DFT results

[HSE06] Na3PuO4 (space group Cmmm): theoretical bandgap energy = 3.14 eV
[HSE06] KCuIr2S4 (space group P-3m1, trigonal): theoretical bandgap energy = 2.20 eV
[HSEsol] Mg15SnTe8S8 (space group C2, monoclinic), NM calculation: theoretical bandgap energy = 2.10 eV
[HSE06] Tl2HfI5Br (space group I4mm, tetragonal): theoretical bandgap energy = 2.65 eV
[r²SCAN+rVV10] C28H22Cd3O20P4 (space group P-1, triclinic): theoretical bandgap energy = 3.73 eV
[LDA] GaSe (gallium selenide) (space group Pnnm, orthorhombic): theoretical bandgap energy = 0.90 eV; vs experiment: GaSe (P-6m2): band gap 1.99 eV (band-edge photoluminescence peak)
[HSE06] NaVTeO5 (space group P21/c, monoclinic): theoretical bandgap energy = 4.31 eV
[r2SCAN] Hf2Ni2Pt (space group P4/mbm, tetragonal): theoretical bandgap energy = 0.00 eV
[r2SCAN] BaNd2BeO5 (space group P21/c) (remark: 4f levels left out): theoretical bandgap energy = 4.45 eV
[HSE06] Ga2Al2N3P (space group P3m1, trigonal), +0.8% equibiaxial strain in (0001): theoretical bandgap energy = 0.00 eV
[r²SCANh] Ca4GeN4 (space group I-4, tetragonal): theoretical bandgap energy = 1.08 eV
[HSE06] Li4SnGeO6 (space group C2, monoclinic): theoretical bandgap energy = 5.59 eV